Simulation summary

At the DFT-r2SCAN level, Zr2CrNi9 (space group P4/mmm) shows a plasma frequency of 2.67 eV, a rms Fermi velocity of 2.07 ×10⁵ m/s, a resistivity times mean free path of 23.5 ×10⁻¹⁶ Ω m², a lowest plasma frequency of 2.17 eV, a highest plasma frequency of 2.89 eV and a resistivity times mean free path along best axis of 19.1 ×10⁻¹⁶ Ω m².

At the rev-vdW-DF2 level, triclinic ordered P2Te0.25Se2.75 (space group P1) shows an electron effective mass of 0.71 electron masses.

At the DFT-r2SCAN level, trigonal Ti4La4BaO15 (space group P3c1) shows a volume of 12.7 Å³ per atom.

At the DFT-r2SCAN level, trigonal IrMn8Nb3 (space group P3m1) (remark: metallic, and in good metals electrons carry most of the heat) shows a bulk over shear modulus of 1.21, a longitudinal sound speed of 5.09 km/s, a transverse sound speed of 3.20 km/s, a mean sound speed of 3.52 km/s, a Debye temperature of 432 K and a minimum lattice thermal conductivity of 1.1 W/(m K).

At the DFT-r2SCAN level, orthorhombic Zn3AuCo2 (space group Cmmm) shows a magnetic moment of 0.50 μB per atom.

According to DFT-r2SCAN, a neutral zinc vacancy (VZn) in hexagonal Zn6La2Ge3 (space group P-62m) (site 3g at 0.71 0 0.5, Zn-rich) has a unrelaxed formation energy of 0.72 eV.

According to r²SCAN+D3(BJ), a tellurium-on-chlorine substitution (TeCl) (site 3 of 6) in triclinic FeCl3 (space group P1) (1 in 24) has a lattice constant a of 3.716 Å, a lattice constant b of 7.006 Å, a lattice constant c of 9.297 Å, a mean distance from the doped site to its 2 nearest neighbours of 2.643 Å and a change in volume per atom of 1.520 %.

At the DFT-r2SCAN level, orthorhombic AlGaZn2Ca (space group Imm2) shows a nearest neighbours (Zn–Ga) of 2.47 Å, a nearest neighbours (Zn–Al) of 2.57 Å, a nearest neighbours (Zn–Zn) of 2.57 Å and a nearest neighbours (Ca–Ga) of 3.16 Å.

Measurements on Bi4CsTe6 (C2/m) find a band gap of 0.1 eV (powder, 295 K, infrared diffuse reflectance). At the rMS-RPBEl level, monoclinic Bi4CsTe6 (space group C2/m) shows a calculated band gap of 0.43 eV.

According to DFT-HSE06, a manganese-on-copper substitution (MnCu) in chalcopyrite-type CuPN2 has a transition level above valence band (+1/0) of 3.03 eV and a transition level below conduction band (+1/0) of 0.25 eV.

At the DFT-r2SCAN level, tetragonal Ga4Ir3RuLa2 (space group P-4m2) shows an electrons per atom (filled shells, Ir 5d) of 8.1, a band centre from the Fermi level (filled shells, Ir 5d) of -2.53 eV, an electrons per atom (filled shells, Ga 4s) of 1.1, a band centre from the Fermi level (filled shells, Ga 4s) of -6.94 eV, an electrons per atom (filled shells, Ga 4p) of 2.1 and a band centre from the Fermi level (filled shells, Ga 4p) of -3.32 eV.

At the r²SCAN with HSE06 band edges level, Si on C's site in 4H-SiC (space group P63mc) (site 2a at 0 0 0.19, in the growth that favours it most) shows a formation energy with Fermi level at valence band top (charge +3) of 3.99 eV, a formation energy with Fermi level at valence band top (charge +2) of 4.00 eV, a formation energy with Fermi level at valence band top (charge +1) of 3.17 eV and a formation energy with Fermi level at valence band top (charge 0) of 3.72 eV.